[PBEsol, harmonic] ZrV2O6Br2 in P-3m1: ratio of upper to lower edge frequency of the lowest phonon band gap (PBEsol, 1 if no gap) = 1.12, PBEsol zero-point energy = 60.1 meV/atom, phonon entropy at 298 K calculated with the PBEsol functional = 285 J/(mol K), constant-volume heat capacity at 298 K (PBEsol, harmonic approximation) = 218 J/(mol K)
[PBEsol, harmonic] LuAcS3 in Cmcm: ratio of upper to lower edge frequency of the lowest phonon band gap (PBEsol, 1 if no gap) = 1.05, PBEsol zero-point energy = 31.8 meV/atom, phonon entropy at 298 K calculated with the PBEsol functional = 171.5 J/(mol K), constant-volume heat capacity at 298 K (PBEsol, harmonic approximation) = 116.5 J/(mol K)
[PBEsol, harmonic] ThPd2Ge2 in I4/mmm, element: Ge: ratio of upper to lower edge frequency of the lowest phonon band gap (PBEsol, 1 if no gap) = 1.16, PBEsol zero-point energy = 24.7 meV/atom, phonon entropy at 298 K calculated with the PBEsol functional = 200.0 J/(mol K), average Ge vibrational frequency (PBEsol) = 177 cm-1, PBEsol average force constant of germanium = 152 N/m, single-axis r.m.s. vibration amplitude of germanium at 0 K calculated with the PBEsol functional = 0.0415 angstrom
[PBEsol, harmonic] lithium molybdate (Li2MoO4) in C2: ratio of upper to lower edge frequency of the lowest phonon band gap (PBEsol, 1 if no gap) = 1.48, PBEsol zero-point energy = 73.3 meV/atom, phonon entropy at 298 K calculated with the PBEsol functional = 137.2 J/(mol K), constant-volume heat capacity at 298 K (PBEsol, harmonic approximation) = 127.4 J/(mol K) [experiment: Li2MoO4 (R-3): standard entropy = 135.9 J/(mol K) (298.15 K, low-temperature calorimetry), heat capacity = 132.4 J/(mol K) (298.15 K, low-temperature calorimetry)]
[PBEsol, harmonic] PaAg2 in R-3m, element: Pa: ratio of upper to lower edge frequency of the lowest phonon band gap (PBEsol, 1 if no gap) = 1, PBEsol zero-point energy = 18.3 meV/atom, phonon entropy at 298 K calculated with the PBEsol functional = 136.2 J/(mol K), constant-volume heat capacity at 298 K (PBEsol, harmonic approximation) = 73.2 J/(mol K), average Pa vibrational frequency (PBEsol) = 96 cm-1, single-axis r.m.s. vibration amplitude of protactinium at 298 K calculated with the PBEsol functional = 0.079 angstrom
[PBEsol, harmonic] LiLuO2 in Pmmn: ratio of upper to lower edge frequency of the lowest phonon band gap (PBEsol, 1 if no gap) = 1, PBEsol zero-point energy = 57.7 meV/atom, phonon entropy at 298 K calculated with the PBEsol functional = 84.8 J/(mol K)
[PBEsol, harmonic] Cd3BeS4 in P6_3mc: ratio of upper to lower edge frequency of the lowest phonon band gap (PBEsol, 1 if no gap) = 1.52, PBEsol zero-point energy = 41.5 meV/atom, phonon entropy at 298 K calculated with the PBEsol functional = 248.0 J/(mol K), constant-volume heat capacity at 298 K (PBEsol, harmonic approximation) = 176.8 J/(mol K)
[PBEsol, harmonic] Cs2BaI4 in I-42d: ratio of upper to lower edge frequency of the lowest phonon band gap (PBEsol, 1 if no gap) = 1, PBEsol zero-point energy = 10.6 meV/atom, phonon entropy at 298 K calculated with the PBEsol functional = 415.8 J/(mol K), constant-volume heat capacity at 298 K (PBEsol, harmonic approximation) = 173.6 J/(mol K)
[PBEsol, harmonic] Zr3AsSe3 in P6_3/m: ratio of upper to lower edge frequency of the lowest phonon band gap (PBEsol, 1 if no gap) = 1, PBEsol zero-point energy = 30.5 meV/atom, phonon entropy at 298 K calculated with the PBEsol functional = 233.8 J/(mol K)
[PBEsol, harmonic] ZrCu2Zn in Fm-3m, element: Zn: ratio of upper to lower edge frequency of the lowest phonon band gap (PBEsol, 1 if no gap) = 1.05, PBEsol zero-point energy = 27.8 meV/atom, phonon entropy at 298 K calculated with the PBEsol functional = 143.2 J/(mol K), average Zn vibrational frequency (PBEsol) = 146 cm-1, PBEsol average force constant of zinc = 86 N/m, single-axis r.m.s. vibration amplitude of zinc at 0 K calculated with the PBEsol functional = 0.0439 angstrom
[PBEsol, harmonic] CaGa2 in P6_3/mmc: ratio of upper to lower edge frequency of the lowest phonon band gap (PBEsol, 1 if no gap) = 1, PBEsol zero-point energy = 29.0 meV/atom, phonon entropy at 298 K calculated with the PBEsol functional = 103.8 J/(mol K), constant-volume heat capacity at 298 K (PBEsol, harmonic approximation) = 71.1 J/(mol K)
[PBEsol, harmonic] KMgAlP2 in I-4m2, element: K: ratio of upper to lower edge frequency of the lowest phonon band gap (PBEsol, 1 if no gap) = 1, PBEsol zero-point energy = 41.3 meV/atom, phonon entropy at 298 K calculated with the PBEsol functional = 145.0 J/(mol K), average K vibrational frequency (PBEsol) = 83 cm-1, PBEsol average force constant of potassium = 17 N/m, single-axis r.m.s. vibration amplitude of potassium at 0 K calculated with the PBEsol functional = 0.0742 angstrom
[PBEsol, harmonic] antiperovskite Ca3GeN: ratio of upper to lower edge frequency of the lowest phonon band gap (PBEsol, 1 if no gap) = 1, PBEsol zero-point energy = 36.4 meV/atom, phonon entropy at 298 K calculated with the PBEsol functional = 158.0 J/(mol K), constant-volume heat capacity at 298 K (PBEsol, harmonic approximation) = 114.0 J/(mol K)
[PBEsol, harmonic] PdCuSn2 in P-3m1: ratio of upper to lower edge frequency of the lowest phonon band gap (PBEsol, 1 if no gap) = 1, PBEsol zero-point energy = 23.8 meV/atom, phonon entropy at 298 K calculated with the PBEsol functional = 158.4 J/(mol K)
[PBEsol, harmonic] ThHgAsP in P3m1: ratio of upper to lower edge frequency of the lowest phonon band gap (PBEsol, 1 if no gap) = 1.16, PBEsol zero-point energy = 25.5 meV/atom, phonon entropy at 298 K calculated with the PBEsol functional = 167.2 J/(mol K)
[PBEsol, harmonic] La3CuCl3 in Pm-3m: ratio of upper to lower edge frequency of the lowest phonon band gap (PBEsol, 1 if no gap) = 1.44, PBEsol zero-point energy = 22.4 meV/atom, phonon entropy at 298 K calculated with the PBEsol functional = 297.5 J/(mol K), constant-volume heat capacity at 298 K (PBEsol, harmonic approximation) = 168.7 J/(mol K)